With r2SCAN, we obtain for Nb4CoAs (P4/mcc) a shear modulus of 103 GPa, a tensile modulus of 264 GPa, a Poisson's ratio σ of 0.28, a ρ of 8.58 g cm⁻³, a hydrostatic bulk modulus of 198 GPa and an AU of 0.00.

Calculations on Mg4PtZn (F-43m) with r2SCAN yield a shear modulus of 26.3 GPa, a tensile modulus of 68.1 GPa, a Poisson's ratio σ of 0.29, a ρ of 5.26 g cm⁻³, a hydrostatic bulk modulus of 55.2 GPa and an AU of 0.70.

Calculations on Ca5NbN5 (Pbcm) with r2SCAN yield a shear modulus of 46 GPa and a tensile modulus of 118 GPa.

Calculations on LaNiZnGa2 (Imm2) with r2SCAN yield a shear modulus of 40.0 GPa, a tensile modulus of 105 GPa, a Poisson's ratio σ of 0.31, a ρ of 7.19 g cm⁻³, a hydrostatic bulk modulus of 90.0 GPa and an AU of 0.67.

Calculations on Zn2NHF2 (Cc) with r2SCAN yield a shear modulus of 11 GPa and a tensile modulus of 28 GPa.

With r2SCAN, we obtain for chalcopyrite ZnGeP2 (I-42d) a shear modulus of 55.4 GPa, a tensile modulus of 136 GPa, a Poisson's ratio σ of 0.23, a ρ of 4.17 g cm⁻³, a hydrostatic bulk modulus of 84.4 GPa and an AU of 0.47. As measured, ZnGeP2 (I-42d) has a density of 4.12 g/cm³ (single crystal) and a bulk modulus of 79 GPa (energy-dispersive x-ray diffraction in a diamond anvil cell).

With r²SCAN+rVV10, we obtain for C4H14Br4N2Pb (P-1) a shear modulus of 7.5 GPa, a tensile modulus of 20.0 GPa, a Poisson's ratio σ of 0.33, a ρ of 3.17 g cm⁻³, a hydrostatic bulk modulus of 18.7 GPa and an AU of 0.77.

Calculations on MnPt6Ge (P4/mmm) with r2SCAN yield a shear modulus of 72.9 GPa, a tensile modulus of 197 GPa, a Poisson's ratio σ of 0.35, a ρ of 17.8 g cm⁻³, a hydrostatic bulk modulus of 226 GPa and an AU of 0.24.

With r2SCAN, we obtain for Y2Pt2Zn15 (R-3m) a shear modulus of 46.2 GPa, a tensile modulus of 121 GPa, a Poisson's ratio σ of 0.31, a ρ of 8.70 g cm⁻³, a hydrostatic bulk modulus of 105 GPa and an AU of 0.39.

Calculations on AgZn2O(BO3) (P21/c) with r²SCAN+rVV10 yield a shear modulus of 24 GPa and a tensile modulus of 66 GPa.

Calculations on double perovskite NaSm2IrO6 with r2SCAN yield a shear modulus of 57.7 GPa, a tensile modulus of 151 GPa, a Poisson's ratio σ of 0.31, a ρ of 8.06 g cm⁻³, a hydrostatic bulk modulus of 129 GPa and an AU of 0.20.

Calculations on Li5Tl2 (R-3m) with r2SCAN yield a shear modulus of 16.7 GPa, a tensile modulus of 41.3 GPa, a Poisson's ratio σ of 0.24, a ρ of 5.68 g cm⁻³, a hydrostatic bulk modulus of 26.3 GPa and an AU of 3.9.

Calculations on SrLaAl4 (F-43m) with r2SCAN yield a shear modulus of 44.0 GPa, a tensile modulus of 106 GPa, a Poisson's ratio σ of 0.21, a ρ of 4.05 g cm⁻³, a hydrostatic bulk modulus of 60.8 GPa and an AU of 0.01.

Calculations on Na6PbI8 (Fm-3m) with r²SCAN+rVV10 yield a shear modulus of 9.7 GPa, a tensile modulus of 24.3 GPa, a Poisson's ratio σ of 0.26, a ρ of 4.31 g cm⁻³, a hydrostatic bulk modulus of 16.5 GPa and an AU of 0.44.

Calculations on ZrRhSn (P-62c) with r2SCAN yield a shear modulus of 68.0 GPa, a tensile modulus of 178 GPa, a Poisson's ratio σ of 0.31, a ρ of 9.12 g cm⁻³, a hydrostatic bulk modulus of 153 GPa and an AU of 0.21.

With r2SCAN, we obtain for Rh8Zn6Te (P4/mmm) a shear modulus of 77 GPa and a tensile modulus of 204 GPa.